Bi2O2Te (bismuth oxytelluride) [#139] by rev-vdW-DF2 -> mean atomic volume 20.4 Å³/atom
α-tungsten monocarbide by r2SCAN -> mean atomic volume 10.4 Å³/atom; vs experimental value: volume = 10.32 Å³/atom (diffraction)
Li2Zn2O3 [C2/m] by r2SCAN -> mean atomic volume 11.8 Å³/atom
Cu2GeTe3 (copper germanium telluride) [#44] by r²SCAN+rVV10 -> total magnetic moment per atom 0.00 μB per atom
GdIrSn [#189] by PBE -> total magnetic moment per atom 0.00 μB per atom
LiCeNS [#129] by r²SCAN+rVV10 -> total magnetic moment per atom 0.00 μB per atom
ZrV [Pm-3m] by PBEsol -> mean atomic volume 17.8 Å³/atom
Hg3AlF6 [#166] by r2SCAN -> ρ_calc 7.14 g/cm^3, energy above the lowest-energy combination of other phases 127 meV/atom, cohesive energy 3.26 eV/atom
Ge5STe4 [Cm], -1.2% biaxial strain in the (001) plane by HSE06@PBE -> calculated minimum direct band gap 0.962 eV
LaCoSc4I8 [P4/m] by r²SCAN+U+rVV10 -> ρ_calc 4.66 g/cm^3
wurtzite CdSe [P63mc], -3% biaxial strain in the (0001) plane by PBEsol -> frequency of the lowest Γ-point optical mode (negative values denote imaginary frequencies) 29.75 1/cm, directionally averaged lattice thermal conductivity κ_L at 300 K 5.388 W/mK, lattice thermal conductivity perpendicular to the c axis at 300 K 4.622 W/mK, κ_L along the c axis at 300 K 6.919 W/mK, average lattice thermal conductivity of the isotopically pure crystal at 300 K 5.512 W/mK; vs experimental value: unstrained CdSe (P63mc): thermal conductivity = 9 W/(m K) (300 K, approximate); unstrained CdSe (hexagonal, P63mc): thermal conductivity = 6.9 W/(m K) (single crystal, along c); unstrained CdSe (hexagonal, point group 6mm, P63mc): thermal conductivity = 6.2 W/(m K) (single crystal, in the basal plane, 293 K)
MnCoP [#62] by PBE -> mean atomic volume 11.3 Å³/atom; vs experimental value: volume = 11.64 Å³/atom (diffraction)
PdAuBi2 [P-3m1] by PBEsol -> ω_log 7.2 meV, intrinsic London penetration depth 37 nm, clean-limit coherence length 1382 nm, product λ⟨ω²⟩ of EPC constant and mean square phonon frequency 41 meV²
Ti2MoB6 [R-3m] by PBEsol -> calculated bandgap 0.00 eV
Heusler Co2FeIn by PBE -> total magnetic moment per atom 1.29 μB per atom
Fr2TeI4Br2 [#139] by r²SCAN+rVV10, harmonic -> r2SCAN-calculated lowest optical vibrational frequency at Γ (minus sign for imaginary modes) 13 1/cm, highest zone-centre mode frequency from r²SCAN, neglecting LO–TO splitting 180 1/cm, lowest r2SCAN vibrational frequency among modes that double the unit cell (negative for an imaginary mode) 18 1/cm, r2SCAN most negative phonon frequency (0 if no imaginary modes) 0 1/cm, highest r2SCAN phonon frequency 204 1/cm, phonon DOS centroid (r2SCAN) 70 1/cm
AgAu2Sn3Sb3 [#160] by r2SCAN -> ρ_calc 8.97 g/cm^3, cohesive energy 3.03 eV/atom, electronic density of states at the Fermi level N(E_F) 0.448 per eV per atom
WTi2VO8 [C222], +2.4% uniaxial strain along [010] by SevenNet-0 (machine-learned potential) (remark: doubtful: it relaxed to a cell whose proportions differ from the given one's by over 8%) -> mean atomic volume 12.4 Å³/atom
TlSbO2 [P4mm] by HSE06 -> total magnetic moment per atom 0.00 μB per atom
Mo2C (molybdenum hemicarbide) [#60], (010) slab, 12.1 Å film by LDA -> DOS near E_F (about ±0.2 eV) 0.626 states/eV per atom
tetragonal yttrium dicarbide by PBEsol -> frequency of the lowest Γ-point optical mode (negative values denote imaginary frequencies) 339.7 1/cm
W2N3H [P63/mmc] by rev-vdW-DF2 -> calculated bandgap 0.00 eV
MoS2, doped with 10^19.9 cm⁻³ Nb, grown at 900 °C with anion share 0.4 and 10^−3.5 bar of hydrogen, annealed at 425 °C by HSE06 defect energies in mass action (remark: hydrogen from H2 or its compound with the anion, whichever gives it the lower chemical potential) -> log10 p (cm^-3) 18.88, base-10 logarithm of the equilibrium solubility in cm⁻³ 20.35, supersaturation Δμ -0.289 eV
C9N3Cl3 [#5] by r²SCAN+D4 -> ρ_calc 1.53 g/cm^3, energy above the lowest-energy combination of other phases 342 meV/atom